Calculations on NbP2 in C2/m with PBEsol+DMFT yield a coefficient of the T-linear term in the electronic heat capacity of 0.297 mJ/(mol K²). With r²SCAN, we obtain for Pt3Tl2 in P63/mmc a distance to the convex hull of 0.0 meV atom⁻¹, an atomization energy per atom of 4.40 eV atom⁻¹, a total density of states (TDOS) at EF of 0.10 per eV per atom, a bare Sommerfeld coefficient of 1.20 mJ/(mol K²), a volumetric mass density of 16.8 g/cm^3 and a ΔHf (incl. SOC) of -0.119 eV atom⁻¹. Experiment gives it a Sommerfeld coefficient of 0.52 mJ/(mol K²) (from the low-temperature heat capacity, on a single crystal).